Measured properties

formula & method & unit cell volume [Å³] \\
\hline
TlReO4 (I41/a, Z = 4, 50 K, neutron powder diffraction) & experiment & 431 \\
WC (simple hexagonal, P-6m2, 2 atoms per cell) & experiment & 21 \\
ZnH14C6N4O6 (P-1, 62 atoms per cell, 297 K, diffraction) & experiment & 593 \\
Cr3SnN (Pm-3m, 5 atoms per cell) & experiment & 63 \\
AlB2 (AlB2 type, hP3, P6/mmm, Z = 1) & experiment & 25 \\
LaSeF (P4/nmm, Z = 2, powder XRD) & experiment & 123 \\
CaRbFe4As4 (P4/mmm, Z = 1) & experiment & 197 \\
Be3Sc2Si6O18 (bazzite, P6/mcc, Z = 2) & experiment & 720 \\
Rb2UPt3Se6 (Fmmm, 96 atoms per cell, 100 K, diffraction) & experiment & 2600 \\
CeRh2As2 (P4/nmm, Z = 2) & experiment & 181 \\
C16H14K2N6O5 (C2, 86 atoms per cell, 293 K, diffraction) & experiment & 952 \\
KCa10V7O28 (R3c, hexagonal axes, 276 atoms per cell, 298 K, diffraction) & experiment & 3870 \\
DyPdAl (P-62m, 9 atoms per cell, 295 K, XRD) & experiment & 177 \\
C7H4N3OTl (P-1, Z = 2, 120 K, diffraction) & experiment & 388 \\
Gd2Pd2Pb (P4/mbm, Z = 2, diffraction) & experiment & 225 \\
CrSi2 (hexagonal, P6222, Z = 3) & experiment & 108 \\
SmAl3Pb2O8 (Pn-3m, Z = 4, diffraction) & experiment & 852 \\
Cs3Mn2O4 (P21/c, 72 atoms per cell, 298 K, diffraction) & experiment & 1560 \\
MnBi (NiAs type, P63/mmc, Z = 2) & experiment & 97 \\
HgH14C4N2Cl4 (P21/c, 50 atoms per cell, 293 K, diffraction) & experiment & 546 \\
SnS2 (1T layered, P-3m1, 3 atoms per cell) & experiment & 68 \\
Rb2CdSe2O6 (R-3m, hexagonal axes, Z = 3, 298 K, diffraction) & experiment & 563 \\
GaN (cubic, F-43m, 8 atoms per cell) & experiment & 92 \\
Mg4P6Rh7 (Im-3m, 34 atoms per cell, diffraction) & experiment & 482 \\
LuSbPt (F-43m, 12 atoms per cell, powder XRD) & experiment & 271 \\
CoH7C2NCl2O2 (P212121, 120 atoms per cell, 170 K, diffraction) & experiment & 1560 \\
CoPH3O4 (Pca21, Z = 8, diffraction) & experiment & 721 \\
NbTe4 (P4/mcc, Z = 2, 295 K, powder XRD) & experiment & 289 \\
Mg3Al2Si3O12 (Ia-3d, Z = 8, 30 K, diffraction) & experiment & 1500 \\
Cs3P7Pb2O21 (P-1, Z = 2, diffraction) & experiment & 1080 \\
TbGeAu (P63mc, Z = 2, single crystal, 295 K, single-crystal X-ray diffraction) & experiment & 124 \\
MnSc2Se4 (spinel, Fd-3m, Z = 8) & experiment & 1370 \\